Computed values

La2Pt5Ga3 in Ibam was studied in DFT-r2SCAN, where its lanthanum 5d occupation number per atom equals 2.0, its lanthanum 5d band centre (filled states only, Fermi level at zero) equals -2.93 eV, its lanthanum 4f occupation number per atom equals 0.2, its lanthanum 4f band centre (filled states only, Fermi level at zero) equals -2.20 eV, its platinum 5d occupation number per atom equals 8.9 and its platinum 5d band centre (filled states only, Fermi level at zero) equals -3.52 eV.

K2Hg7 in P-3m1 was studied in DFT-r2SCAN, where its reflectance (λ = 450 nm) equals 48 %, its reflectance (λ = 550 nm) equals 43 %, its reflectance (λ = 633 nm) equals 40 % and its reflectance (λ = 650 nm) equals 39 %.

Sc2Pd2Ag in P4/mbm was studied in DFT-r2SCAN, where its real part of the dielectric function at 633 nm equals -4.1 and its ε″(633 nm) equals 12.

Within a photovoltaic cell's simulation (drift-diffusion, with HSE06's gap and AMSET on r²SCAN's bands), AgZn2AlTe4 in I-42m (light: 638, lifetime: 1, gap: HSE06, bands: semilocal) is found to have a PCE under a 638 nm laser of 48.9 %, a Voc (638 nm laser) of 1.41 V, a zero-bias spectral responsivity (SR) at a laser wavelength of 638 nm of 456 mA/W and a PV cell fill factor under monochromatic laser light at 638 nm of 76 %.

Within r²SCAN+U+rVV10, C4H8O8V in Aea2 is found to have a ⟨V_Bader⟩(V) of 7.5 Å3, a ⟨V_Bader⟩(H) of 3.6 Å3, a ⟨V_Bader⟩(C) of 6.7 Å3 and a ⟨V_Bader⟩(O) of 16.2 Å3.

Neutral interstitial phosphorus in MgV2P2O10 in C2/m (30-atom cell) was studied in r²SCAN0, where its computed energy of the lowest unoccupied state relative to the highest occupied state equals 0.000 eV, its total magnetization of the cell equals 7 μB and its largest on-site spin moment equals 2.296 μB.

Within DFT-PBEsol, MgNiP in P4/nmm is found to have a bulk modulus B_0 of 114 GPa.

In2AlGaSbAs3 in Cm was studied in DFT (LDA), where its ΔH_f equals -0.22 eV atom⁻¹.

Within HSE06+SOC, hole carriers in molybdenum difluoride dioxide (MoO2F2) in Pmc2_1 is found to have a Seebeck coefficient S at T = 900 K and doping concentration 1e+18 cm⁻³ of 724 μV K⁻¹, a Seebeck coefficient S at T = 900 K and doping concentration 1e+19 cm⁻³ of 525 μV K⁻¹, a Seebeck coefficient S at T = 900 K and doping concentration 1e+20 cm⁻³ of 327 μV K⁻¹ and a Seebeck coefficient S at T = 900 K and doping concentration 1e+21 cm⁻³ of 128 μV K⁻¹.

Within DFT-r2SCAN, Ca2Ge(PO4)2·2H2O in P-1 is found to have an energy separation ΔE to the next valence band of 1.19 eV.

Within RPBE, EuSe2 in I4/mcm is found to have a net magnetization of 2.33 Bohr magnetons per atom. In experiments on EuSe2 (I4/mcm), the saturation moment per atom is 2.333 μB (tetragonal, single crystal, in a saturating field, 2 K, isothermal magnetisation).

Hf3MoCN3 in Pm-3m was studied in MACE-MPA-0 (machine-learned potential) (remark: without LO-TO splitting), where its maximum zone-center phonon frequency (no LO-TO splitting) equals 490 cm-1.

Li2TiN2 in P-3m1 (on the lattice of Li2HfN2) was studied in DFT-PBEsol, where its lowest ω_opt(Γ) (< 0 if imaginary) equals -160.3 cm-1, its relative permittivity ε_r (electronic contribution, averaged over directions) equals 10.58 and its n_∞ (orientational average) equals 3.253.

Within r²SCAN+rVV10, CrPd8 in I4/mmm (remark: not the ground state) is found to have a net magnetization of 0.26 Bohr magnetons per atom.

The neutral oxygen vacancy in Ba3Nb5O15 in P4/mbm (site 2d at 0 0.5 0, O-rich) was studied in DFT-r2SCAN, where its ΔE_f equals 5.36 eV.

Within r²SCAN+D3(BJ)-ATM, SrCa3S4 in Cmmm is found to have a ΔH_f of -2.55 eV atom⁻¹.

Within DFT-r2SCAN, Nd2O2(O2) in C2/m is found to have an average Nd vibrational frequency ω_av of 148 cm-1 and an average O vibrational frequency ω_av of 393 cm-1.

Hole carriers in layered lithium cobaltate in R-3m was studied in r²SCAN+U+SOC, where its Seebeck coefficient S at T = 300 K and doping concentration 1e+18 cm⁻³ equals 783 μV K⁻¹, its Seebeck coefficient S at T = 300 K and doping concentration 1e+19 cm⁻³ equals 585 μV K⁻¹, its Seebeck coefficient S at T = 300 K and doping concentration 1e+20 cm⁻³ equals 386 μV K⁻¹ and its Seebeck coefficient S at T = 300 K and doping concentration 1e+21 cm⁻³ equals 189 μV K⁻¹.

Within PBEsol+D3(BJ), silicon replacing aluminum (site 2 of 5) in ordered Ga0.375Al0.625As in Pm (1 in 10) (remark: doubtful: it includes the strain energy of another functional's geometry) is found to have an energy of substitution of 1.56 eV.

MgSc2HfO6 in R3 was studied in DFT-r2SCAN, where its maximum e_33 over all directions equals 0.27 C/m2, its largest longitudinal piezoelectric charge coefficient equals 0.9 pC/N, its maximum piezoelectric strain constant in shear equals 2.5 pC/N, its absolute value of the hydrostatic piezoelectric charge coefficient equals 1.2 pC/N, its max. longitudinal piezo voltage constant g equals 6.3 mV m/N and its max. thickness-mode k² equals 0.2 %.

Within DFT-HSE06, BaAu2GeSe4 in I222 is found to have a computed band-gap energy of 1.04 eV.

Interstitial hafnium in hafnium oxysulfide (HfOS) in P2_13 was studied in r²SCAN with HSE06 band edges (remark: further charges may be stable), where its zero-phonon transition energy for electron capture by the q = +3 defect equals 2.02 eV, its relaxation energy for electron capture in charge state +3 equals 0.40 eV, its E_em (radiative e⁻ capture, initial charge +3) equals 1.62 eV and its full width at half maximum of the emission band at 300 K for electron capture at charge +3 equals 0.39 eV.

Within DFT-HSE06, the (010) surface plane of Ca6Te5Se in C2/m (Ca2Te2 termination above Ca2TeSe, from the bulk band edges) is found to have a surface electron affinity (EA) of 2.90 eV.

Within DFT-r2SCAN, SrCu2Zn in Pmmn is found to have a principal component of the electric field gradient at the strontium site of -5.97 ×10²¹ V/m², an electric field gradient asymmetry η at the strontium nucleus of 0.23, a Sr quadrupolar coupling constant C_Q (absolute value) of 44.1 MHz, a maximum strontium nuclear quadrupole resonance (NQR) frequency of 7.31 MHz, a principal component of the electric field gradient at the copper site of 5.76 ×10²¹ V/m² and an electric field gradient asymmetry η at the copper nucleus of 0.17.